Computed values

At the DFT (r2SCAN) level, AuCCuSc₂ [P4/mmm, #123] shows an average volume per atom of 16 Å3/atom.
According to DFT (PBEsol), GeLa₂Ni₃ [P6̄m2, #187] ((0001) in-plane biaxial strain of +1%) has an average volume per atom of 20 Å3/atom.
At the DFT (r2SCAN) level, Ba₂Cu₃NdO₆ [P4/mmm, #123] shows an average volume per atom of 15 Å3/atom.
According to DFT (r2SCAN), BaOSeZn [P3m1, #156] has an average volume per atom of 23 Å3/atom.
At the DFT (PBEsol) level, HfTa2TiO8 [P2/m] (at 2.5 GPa) (remark: doubtful) shows an average volume per atom of 11 Å3/atom.
According to r²SCAN+D3(BJ), C₁₆H₂₂Br₆F₂Sb₂Sn [P1̄, #2] has an average volume per atom of 14 Å3/atom.
At the SevenNet-l3i5 (machine-learned potential) level, Mg2Co3Ga [R-3m] shows an average volume per atom of 14 Å3/atom.
According to vdW-DF-cx, InBi (indium bismuthide) [P4/nmm, #129] has an average volume per atom of 29 Å3/atom. As measured, it has a volume of 29.88 Å³/atom (diffraction).